## anatase-type tin dioxide (SnO2) (I4$_1$/amd)
GGA-PBEsol results
lowest zone-center optical phonon frequency (negative if imaginary): 145.9 cm⁻¹
orientation-averaged linear thermal expansion coefficient α$_L$(300 K): 3.017 ppm/°C
linear thermal expansivity normal to the c-axis at 300 K: 0.579 ppm/°C
CTE ∥ c at 300 K: 7.893 ppm/°C
average Grüneisen parameter at 300 K: 0.600
constant-pressure heat capacity (Cp) at 300 K: 56.85 J/(mol K)
experiment: SnO2 (P42/mnm): linear thermal expansion coefficient 3.4 10⁻⁶/K (298 K), Grüneisen parameter 0.88; SnO2 (cassiterite, P42/mnm): linear thermal expansion coefficient 3.9 10⁻⁶/K (along c, 313 K); SnO2 (rutile, P42/mnm): linear thermal expansion coefficient 4 10⁻⁶/K (in the basal plane); SnO2 (tetragonal, P42/mnm): heat capacity 52.6 J/(mol K) (298 K)

## AlB2-type yttrium diboride (YB2)
PET-OMAD-S (machine-learned potential) results
lowest zone-center optical phonon frequency (negative if imaginary): 349.3 cm⁻¹
orientation-averaged linear thermal expansion coefficient α$_L$(300 K): 7.386 ppm/°C
linear thermal expansivity normal to the c-axis at 300 K: 7.932 ppm/°C
CTE ∥ c at 300 K: 6.293 ppm/°C
average Grüneisen parameter at 300 K: 1.347
constant-pressure heat capacity (Cp) at 300 K: 54.57 J/(mol K)
experiment: linear thermal expansion coefficient 9.4 10⁻⁶/K (along a, 300 to 900 K), linear thermal expansion coefficient 9.4 10⁻⁶/K (in the basal plane, 300 to 900 K), linear thermal expansion coefficient 8.5 10⁻⁶/K (along c, 300 to 900 K)

## Li$_2$AgIn (F$\bar{4}$3m)
GGA-PBEsol results
lowest zone-center optical phonon frequency (negative if imaginary): 129.5 cm⁻¹
orientation-averaged linear thermal expansion coefficient α$_L$(300 K): 21.61 ppm/°C
average Grüneisen parameter at 300 K: 1.523
constant-pressure heat capacity (Cp) at 300 K: 94.40 J/(mol K)
entropy S at T = 298.15 K: 131.88 J/(mol K)

## CuAu-ordered InGaP$_2$
PET-OMAD-S (machine-learned potential) results
lowest zone-center optical phonon frequency (negative if imaginary): 71.38 cm⁻¹
orientation-averaged linear thermal expansion coefficient α$_L$(300 K): 4.542 ppm/°C
average Grüneisen parameter at 300 K: 0.588
constant-pressure heat capacity (Cp) at 300 K: 89.72 J/(mol K)
entropy S at T = 298.15 K: 121.12 J/(mol K)

## FeSi-type ruthenium monosilicide (RuSi)
PET-OMAD-S (machine-learned potential) results
lowest zone-center optical phonon frequency (negative if imaginary): 138.1 cm⁻¹
orientation-averaged linear thermal expansion coefficient α$_L$(300 K): 5.651 ppm/°C
average Grüneisen parameter at 300 K: 1.212
constant-pressure heat capacity (Cp) at 300 K: 43.88 J/(mol K)
entropy S at T = 298.15 K: 48.26 J/(mol K)

## SrAg$_2$Si$_2$ (I4/mmm)
GGA-PBEsol results
lowest zone-center optical phonon frequency (negative if imaginary): 90.66 cm⁻¹
orientation-averaged linear thermal expansion coefficient α$_L$(300 K): 14.92 ppm/°C
average Grüneisen parameter at 300 K: 1.870
constant-pressure heat capacity (Cp) at 300 K: 120.60 J/(mol K)
entropy S at T = 298.15 K: 175.00 J/(mol K)

## AlB2-type magnesium diboride (MgB2)
PET-OMAD-S (machine-learned potential) results
lowest zone-center optical phonon frequency (negative if imaginary): 326.8 cm⁻¹
orientation-averaged linear thermal expansion coefficient α$_L$(300 K): 5.572 ppm/°C
linear thermal expansivity normal to the c-axis at 300 K: 5.252 ppm/°C
CTE ∥ c at 300 K: 6.211 ppm/°C
average Grüneisen parameter at 300 K: 0.887
constant-pressure heat capacity (Cp) at 300 K: 48.15 J/(mol K)
experiment: linear thermal expansion coefficient 8.3 10⁻⁶/K (298 K, approximate value), linear thermal expansion coefficient 5.4 10⁻⁶/K (in the basal plane, 250 K, neutron powder diffraction), linear thermal expansion coefficient 11.4 10⁻⁶/K (along c, 250 K, neutron powder diffraction), heat capacity 11.59 cal/(mol K) (293 K)

## defect chalcopyrite HgIn2Te4 (I-4)
GGA-PBEsol results
lowest zone-center optical phonon frequency (negative if imaginary): 38.62 cm⁻¹
orientation-averaged linear thermal expansion coefficient α$_L$(300 K): 9.660 ppm/°C
average Grüneisen parameter at 300 K: 0.649
constant-pressure heat capacity (Cp) at 300 K: 171.57 J/(mol K)
entropy S at T = 298.15 K: 341.39 J/(mol K)

## 2H-AgInO2 (P63/mmc)
GGA-PBEsol results
lowest zone-center optical phonon frequency (negative if imaginary): 28.87 cm⁻¹
orientation-averaged linear thermal expansion coefficient α$_L$(300 K): 6.433 ppm/°C
linear thermal expansivity normal to the c-axis at 300 K: 8.271 ppm/°C
CTE ∥ c at 300 K: 2.758 ppm/°C
average Grüneisen parameter at 300 K: 0.975
constant-pressure heat capacity (Cp) at 300 K: 83.04 J/(mol K)

## LuAu$_2$ (I4/mmm)
GGA-PBEsol results
lowest zone-center optical phonon frequency (negative if imaginary): 88.57 cm⁻¹
orientation-averaged linear thermal expansion coefficient α$_L$(300 K): 12.43 ppm/°C
linear thermal expansivity normal to the c-axis at 300 K: 12.89 ppm/°C
CTE ∥ c at 300 K: 11.51 ppm/°C
average Grüneisen parameter at 300 K: 2.201
constant-pressure heat capacity (Cp) at 300 K: 75.96 J/(mol K)

## wurtzite aluminum nitride (AlN) (P6$_3$mc)
GGA-PBEsol results
lowest zone-center optical phonon frequency (negative if imaginary): 235.5 cm⁻¹
orientation-averaged linear thermal expansion coefficient α$_L$(300 K): 2.964 ppm/°C
linear thermal expansivity normal to the c-axis at 300 K: 3.173 ppm/°C
CTE ∥ c at 300 K: 2.546 ppm/°C
average Grüneisen parameter at 300 K: 0.740
constant-pressure heat capacity (Cp) at 300 K: 30.60 J/(mol K)
experiment: linear thermal expansion coefficient 4.4 10⁻⁶/K (ceramic, approximate), linear thermal expansion coefficient 5.3 10⁻⁶/K (hexagonal, in the basal plane), linear thermal expansion coefficient 4.2 10⁻⁶/K (hexagonal, along c), heat capacity 30.8 J/(mol K) (ceramic, 99.9% purity, zero open porosity)

## Pt$_2$Ga$_3$ (P$\bar{3}$m1)
PET-OMAD-S (machine-learned potential) results
lowest zone-center optical phonon frequency (negative if imaginary): 84.76 cm⁻¹
orientation-averaged linear thermal expansion coefficient α$_L$(300 K): 12.35 ppm/°C
average Grüneisen parameter at 300 K: 2.079
constant-pressure heat capacity (Cp) at 300 K: 122.90 J/(mol K)
entropy S at T = 298.15 K: 199.95 J/(mol K)

## TiNi$_2$Sn (Fm$\bar{3}$m), at 4 GPa
GGA-PBEsol results
lowest zone-center optical phonon frequency (negative if imaginary): 126.3 cm⁻¹
orientation-averaged linear thermal expansion coefficient α$_L$(300 K): 15.32 ppm/°C
average Grüneisen parameter at 300 K: 2.991
constant-pressure heat capacity (Cp) at 300 K: 99.88 J/(mol K)
entropy S at T = 298.15 K: 145.12 J/(mol K)
experiment: TiNi2Sn (cubic full Heusler, Fm-3m) at ambient pressure: linear thermal expansion coefficient 13.3 10⁻⁶/K (295 K, dilatometry)

## CdZnSe$_2$ (P3m1)
GGA-PBEsol results
lowest zone-center optical phonon frequency (negative if imaginary): 39.12 cm⁻¹
orientation-averaged linear thermal expansion coefficient α$_L$(300 K): 5.441 ppm/°C
linear thermal expansivity normal to the c-axis at 300 K: 6.177 ppm/°C
CTE ∥ c at 300 K: 3.969 ppm/°C
average Grüneisen parameter at 300 K: 0.585
constant-pressure heat capacity (Cp) at 300 K: 95.84 J/(mol K)

## delafossite copper gallium oxide (CuGaO2), at 15 GPa
PET-OMAD-S (machine-learned potential) results
lowest zone-center optical phonon frequency (negative if imaginary): 111.5 cm⁻¹
orientation-averaged linear thermal expansion coefficient α$_L$(300 K): 4.579 ppm/°C
linear thermal expansivity normal to the c-axis at 300 K: 7.670 ppm/°C
CTE ∥ c at 300 K: -1.602 ppm/°C
average Grüneisen parameter at 300 K: 0.971
constant-pressure heat capacity (Cp) at 300 K: 74.60 J/(mol K)

## titanium (Ti) (P6/mmm)
GGA-PBEsol results
lowest zone-center optical phonon frequency (negative if imaginary): 138.1 cm⁻¹
orientation-averaged linear thermal expansion coefficient α$_L$(300 K): 8.444 ppm/°C
linear thermal expansivity normal to the c-axis at 300 K: 10.66 ppm/°C
CTE ∥ c at 300 K: 4.014 ppm/°C
average Grüneisen parameter at 300 K: 1.248
constant-pressure heat capacity (Cp) at 300 K: 24.15 J/(mol K)
experiment: linear thermal expansion coefficient 8.36 10⁻⁶/K (polycrystal, 300 K, X-ray diffraction), linear thermal expansion coefficient 8.44 10⁻⁶/K (polycrystal, in the basal plane, 300 K, X-ray diffraction), linear thermal expansion coefficient 8.25 10⁻⁶/K (polycrystal, along c, 300 K, X-ray diffraction); Ti (P63/mmc): Grüneisen parameter 1.25; Ti (α (hcp), P63/mmc): heat capacity 25 J/(mol K) (298 K)

## Ca2Bi (I4/mmm)
PET-OMAD-S (machine-learned potential) results
lowest zone-center optical phonon frequency (negative if imaginary): 52.46 cm⁻¹
orientation-averaged linear thermal expansion coefficient α$_L$(300 K): 18.64 ppm/°C
linear thermal expansivity normal to the c-axis at 300 K: 22.44 ppm/°C
CTE ∥ c at 300 K: 11.05 ppm/°C
average Grüneisen parameter at 300 K: 1.416
constant-pressure heat capacity (Cp) at 300 K: 74.28 J/(mol K)

## Cs2AgSbCl6 double perovskite (Fm-3m)
GGA-PBEsol results
lowest zone-center optical phonon frequency (negative if imaginary): 18.56 cm⁻¹
average ε$_∞$: 4.845
orientation-averaged linear thermal expansion coefficient α$_L$(300 K): 27.91 ppm/°C
average Grüneisen parameter at 300 K: 1.899
constant-pressure heat capacity (Cp) at 300 K: 254.5 J/(mol K)
entropy S at T = 298.15 K: 491.0 J/(mol K)

## InAl$_2$P$_2$Sb (I$\bar{4}$m2)
PET-OMAD-S (machine-learned potential) results
lowest zone-center optical phonon frequency (negative if imaginary): 68.29 cm⁻¹
orientation-averaged linear thermal expansion coefficient α$_L$(300 K): 4.850 ppm/°C
average Grüneisen parameter at 300 K: 0.634
constant-pressure heat capacity (Cp) at 300 K: 133.26 J/(mol K)
entropy S at T = 298.15 K: 175.50 J/(mol K)

## α-quartz BeF2 (P3121)
GGA-PBEsol results
lowest zone-center optical phonon frequency (negative if imaginary): 84.06 cm⁻¹
orientation-averaged linear thermal expansion coefficient α$_L$(300 K): 33.86 ppm/°C
linear thermal expansivity normal to the c-axis at 300 K: 33.75 ppm/°C
CTE ∥ c at 300 K: 34.09 ppm/°C
average Grüneisen parameter at 300 K: 0.667
constant-pressure heat capacity (Cp) at 300 K: 51.45 J/(mol K)
experiment: heat capacity 51.84 J/(mol K) (298.15 K, adiabatic calorimetry); BeF2 (amorphous): linear thermal expansion coefficient 4 10⁻⁶/K, linear thermal expansion coefficient 6.8 10⁻⁶/K; BeF2 (amorphous, vitreous): linear thermal expansion coefficient 6.8 10⁻⁶/K (293 to 473 K)

## half-Heusler MgPtSb (F$\bar{4}$3m)
PET-OMAD-S (machine-learned potential) results
lowest zone-center optical phonon frequency (negative if imaginary): 137.2 cm⁻¹
orientation-averaged linear thermal expansion coefficient α$_L$(300 K): 13.18 ppm/°C
average Grüneisen parameter at 300 K: 1.970
constant-pressure heat capacity (Cp) at 300 K: 72.72 J/(mol K)
entropy S at T = 298.15 K: 110.16 J/(mol K)

## YScIn2N4 (R-3m)
PET-OMAD-S (machine-learned potential) results
lowest zone-center optical phonon frequency (negative if imaginary): 89.72 cm⁻¹
orientation-averaged linear thermal expansion coefficient α$_L$(300 K): 9.349 ppm/°C
linear thermal expansivity normal to the c-axis at 300 K: 9.454 ppm/°C
CTE ∥ c at 300 K: 9.140 ppm/°C
average Grüneisen parameter at 300 K: 1.811
constant-pressure heat capacity (Cp) at 300 K: 167.28 J/(mol K)

## strontium hydride (SrH$_2$) (Fm$\bar{3}$m)
GGA-PBEsol results
lowest zone-center optical phonon frequency (negative if imaginary): 627.3 cm⁻¹
orientation-averaged linear thermal expansion coefficient α$_L$(300 K): 12.46 ppm/°C
average Grüneisen parameter at 300 K: 0.997
constant-pressure heat capacity (Cp) at 300 K: 42.45 J/(mol K)
entropy S at T = 298.15 K: 48.15 J/(mol K)
experiment: SrH2 (Pnma): heat capacity 9.61 cal/(mol K) (298.15 K), standard entropy 54 J/(mol K) (298 K)

## sodium yttrium sulfide (NaYS$_2$) (R$\bar{3}$m)
GGA-PBEsol results
lowest zone-center optical phonon frequency (negative if imaginary): 127.7 cm⁻¹
orientation-averaged linear thermal expansion coefficient α$_L$(300 K): 17.05 ppm/°C
linear thermal expansivity normal to the c-axis at 300 K: 12.45 ppm/°C
CTE ∥ c at 300 K: 26.26 ppm/°C
average Grüneisen parameter at 300 K: 1.388
constant-pressure heat capacity (Cp) at 300 K: 94.76 J/(mol K)